* tetragonal HfO2, uniaxial strain ∥ [001]: +3%: GGA-PBEsol (remark: without LO-TO splitting) top zone-centre optical mode 679 1/cm [measured: unstrained HfO2 (P21/c): highest zone-centre phonon = 773 cm⁻¹ (Raman scattering)]
* Cu3SF [I-4, no. 82]: r2SCAN+rVV10 density 5.87 g/cc, ΔE vs. competing phases 87 meV atom⁻¹, cohesive energy per atom 3.87 eV/atom, Fermi-level density of states 0.02 per eV per atom
* FeAuO4 [I4_1md, no. 109]: r2SCAN+U mean on-site interatomic force constant (IFC) for Fe 238 N/m, mean on-site interatomic force constant (IFC) for Au 656 N/m, mean on-site interatomic force constant (IFC) for O 223 N/m
* MnScSe3 [C2/m]: HSE calculated band gap 0.29 eV
* SrPtOsO6 [P312, no. 149]: r²SCAN effective mass of conduction electrons within the a–b plane 2.2 m_0, effective mass of electrons along the crystallographic c axis 29 m_0
* 1T-HfSe2, +1.6% strain along [1-100], no Poisson relaxation: PET-MAD-S 1.6+D3(BJ) (machine-learned potential) minimum optical phonon frequency ω_min at the Γ point (imaginary modes negative) 109.5 1/cm
* BaEu2F8 [C2/m]: r²SCAN energy above the ground-state hull 0.0 meV atom⁻¹, cohesive energy per atom 5.29 eV/atom, density 6.10 g/cc
* Fe2C [Pnnm]: GGA-PBEsol electron-phonon resistivity at 300 K 22.0 micro-ohm cm
* Rb3Y(BO3)2 [P-3m1]: r2SCAN with spin–orbit coupling valence-band spin splitting 0.00 meV, α (VB spin splitting) 0.00 eV Å, spin splitting Δ_CB 0.00 meV, conduction-band spin-splitting coefficient α 0.00 eV Å
* LiPuO2 [P2_1/c, no. 14]: r2SCAN+U net magnetization 0.00 μB/atom
* YHBrI [P-3m1, no. 164], sheet, 1 ML: MS0 (remark: doubtful) surface IP 6.35 eV
* TiMnFe2Ir2Al2 [C2, no. 5]: r²SCAN elastic modulus c46 -0.1 GPa
* RbLaW2O8 [C2/m, no. 12], Zr(La), under the most favorable growth conditions for the defect: r2SCAN with HSE06 band edges (remark: further charges may be stable) formation energy E_f of the defect with charge +1 for a Fermi level at the top of the valence band -1.88 eV, formation energy E_f of the defect with charge 0 for a Fermi level at the top of the valence band 2.46 eV, formation energy E_f of the defect with charge -1 for a Fermi level at the top of the valence band 6.91 eV
* Li2CdBr4 [Cmmm, no. 65]: r2SCAN+rVV10 calculated band gap 3.73 eV
* wurtzite AlN, Zn(Al)-Be(Al) complex: HSE binding energy for Be(Al) (q = 0) + Zn(Al) (q = +1) ⇌ (Be(Al)-Zn(Al)) (q = +1) (positive = bound) 0.17 eV, binding energy for Be(Al) (q = 0) + Zn(Al) (q = 0) ⇌ (Be(Al)-Zn(Al)) (q = 0) (positive = bound) 0.16 eV, binding energy for Be(Al) (q = 0) + Zn(Al) (q = -1) ⇌ (Be(Al)-Zn(Al)) (q = -1) (positive = bound) 0.21 eV, binding energy for Be(Al) (q = -1) + Zn(Al) (q = -1) ⇌ (Be(Al)-Zn(Al)) (q = -2) (positive = bound) -0.53 eV
* MoPtAl2 [P4/mmm]: SevenNet-l3i5 (machine-learned potential) mean atomic volume 15.0 A^3/atom